First-principles data

crystal, symmetry, theory, remark, result, lab value
ScRhAu2, #123, r2SCAN meta-GGA, -, energy above the convex hull 0.0 meV per atom; cohesion energy 4.80 eV atom⁻¹; total density of states (TDOS) at EF 0.18 per eV per atom; unenhanced Sommerfeld coefficient γ 1.64 mJ/(mol K²); crystallographic density Dx 13.59 g/cm³; formation energy per atom including spin-orbit coupling -0.750 eV atom⁻¹, -
TiN, -, DFT-LDA, -, orientation-averaged linear thermal expansion coefficient αL(300 K) 6.182 ppm/K; overall Grueneisen parameter (T = 300 K) 1.795; molar heat capacity at constant pressure and 300 K 36.70 J/(mol K); entropy at 298.15 K 28.74 J/(mol K), "linear thermal expansion coefficient = 9.35 10⁻⁶/K (298 to 1373 K), heat capacity = 37.2 J/(mol K) (300 K), standard entropy = 30.29 J/(mol K) (298 K)"
ScGa3S6, P31m, "r2SCAN+rVV10, quasi-harmonic to first order, at constant pressure, with the electrons' part, if any", -, Cp(300 K) from r2SCAN 223 J/(mol K), -
ordered Sc0.5In0.5N, #166, PET-OMAD-S (machine-learned potential), -, frequency of the lowest Γ-point optical mode (negative values denote imaginary frequencies) 102.8 1/cm; orientation-averaged linear thermal expansion coefficient αL(300 K) 9.952 ppm/K; basal-plane linear expansion coefficient α⊥ at 300 K 10.61 ppm/K; c-axis coefficient of thermal expansion (CTE) at 300 K 8.636 ppm/K; overall Grueneisen parameter (T = 300 K) 1.950; molar heat capacity at constant pressure and 300 K 40.98 J/(mol K), -
CdIn4P4Se, #160, r2SCAN+rVV10, -, S_vib at 50 K 56 J/(mol K); S_vib at 100 K 133 J/(mol K); S_vib at 200 K 256 J/(mol K); S_vib at 298 K 343 J/(mol K); S_vib at 600 K 509 J/(mol K); S_vib at 1000 K 635 J/(mol K), -
NH4HgCl2, #8, r2SCAN+rVV10, -, energy above the convex hull 137 meV per atom; cohesion energy 2.77 eV atom⁻¹; total density of states (TDOS) at EF 0.05 per eV per atom; unenhanced Sommerfeld coefficient γ 1.04 mJ/(mol K²); crystallographic density Dx 3.46 g/cm³; formation energy per atom including spin-orbit coupling -0.570 eV atom⁻¹, -
ZrFe4P2, #136, "PBEsol, harmonic", relaxed again to a volume 9% smaller than its try's, "PBEsol first phonon gap edge ratio (upper/lower, 1 if gapless) 1.09; PBEsol zero-point energy 50.0 meV per atom; vibrational entropy at 298 K (PBEsol) 156.1 J/(mol K); volumetric heat capacity at 298 K (PBEsol, harmonic approximation) 3.06 MJ/(m³·K)", -
Sr3Rh7Si2, #166, r2SCAN meta-GGA, -, energy above the convex hull 0.0 meV per atom; cohesion energy 5.03 eV atom⁻¹; total density of states (TDOS) at EF 0.61 per eV per atom; unenhanced Sommerfeld coefficient γ 17.3 mJ/(mol K²); crystallographic density Dx 7.99 g/cm³, -
NbRhSn half-Heusler, -, DFT (PBEsol), -, frequency of the lowest Γ-point optical mode (negative values denote imaginary frequencies) 189.6 1/cm; orientation-averaged linear thermal expansion coefficient αL(300 K) 6.373 ppm/K; overall Grueneisen parameter (T = 300 K) 1.640; molar heat capacity at constant pressure and 300 K 70.86 J/(mol K); entropy at 298.15 K 94.41 J/(mol K), -
BaNi3V2O8(OH)2, #166, r2SCAN+U, -, S_vib at 50 K 36 J/(mol K); S_vib at 100 K 101 J/(mol K); S_vib at 200 K 234 J/(mol K); S_vib at 298 K 344 J/(mol K); S_vib at 600 K 590 J/(mol K); S_vib at 1000 K 797 J/(mol K), -
TaNb2Pt3, #51, r2SCAN meta-GGA, -, energy above the convex hull 0.0 meV per atom; cohesion energy 7.03 eV atom⁻¹; total density of states (TDOS) at EF 0.44 per eV per atom; unenhanced Sommerfeld coefficient γ 6.30 mJ/(mol K²); crystallographic density Dx 16.3 g/cm³; formation energy per atom including spin-orbit coupling -0.713 eV atom⁻¹, -
ZrCo2Al, #221, PBEsol+DMFT, -, electronic heat capacity coefficient 11.956 mJ/(mol K²), -
Sr2Ru, Fm-3m, PBEsol+DMFT, -, electronic heat capacity coefficient 6.492 mJ/(mol K²), -
TaVNi4, #59, PBEsol+DMFT, -, electronic heat capacity coefficient 11.502 mJ/(mol K²), -
VOTe, #59, r2SCAN+rVV10, -, energy above the convex hull 167 meV per atom; cohesion energy 4.95 eV atom⁻¹; total density of states (TDOS) at EF 0.31 per eV per atom; unenhanced Sommerfeld coefficient γ 2.22 mJ/(mol K²); crystallographic density Dx 6.14 g/cm³; formation energy per atom including spin-orbit coupling -1.515 eV atom⁻¹, -
Co3GaVSe8, #160, PBEsol+DMFT, -, electronic heat capacity coefficient 20.40 mJ/(mol K²), -